BeCa2N2 (I4/mmm, tetragonal)
functional: r2SCAN+rVV10
volumetric mass density: 2.72 g cm⁻³
energy above the convex hull of competing phases: -32 meV per atom
cohesive energy Ec: 4.77 eV/atom

S3Sr2Th (P6_3/mmc, hexagonal)
functional: r2SCAN+rVV10
volumetric mass density: 5.45 g cm⁻³
energy above the convex hull of competing phases: 73 meV per atom
cohesive energy Ec: 5.52 eV/atom

WVC2 (P-6m2)
functional: r2SCAN
intrinsic resistivity at 300 K: 67.7 μΩ-cm

hexagonal La2O2S (P-3m1), +2.4% biaxial strain in the (0001) plane
functional: PBE+D3(BJ)
cell volume per atom: 20.2 Å³ per atom
experiment: unstrained La2O2S (P-3m1): volume = 19.70 Å³/atom (diffraction)

Cl6MgTi (R-3, rhombohedral)
functional: r2SCAN+rVV10
volumetric mass density: 2.69 g cm⁻³
energy above the convex hull of competing phases: 61 meV per atom
cohesive energy Ec: 3.79 eV/atom

L12 Pt3Zn (Pm-3m, cubic)
functional: PET-OMAD-S (machine-learned potential)
Hill-averaged shear modulus GH: 69.88 GPa
Hill Young's modulus EH: 189.0 GPa
second-order elastic constant C11: 275.9 GPa
second-order elastic constant C12: 182.7 GPa
second-order elastic constant C44: 91.71 GPa
max. Γ phonon freq. (computed cell): 215.9 1/cm

BiCe2In5 (I4/mmm, tetragonal)
functional: r2SCAN
volumetric mass density: 8.19 g cm⁻³
energy above the convex hull of competing phases: 10 meV per atom
cohesive energy Ec: 3.33 eV/atom
density of states at the Fermi level: 0.71 per eV per atom

BInN2 (P-4m2, tetragonal)
functional: LDA
cell volume per atom: 9.7 Å³ per atom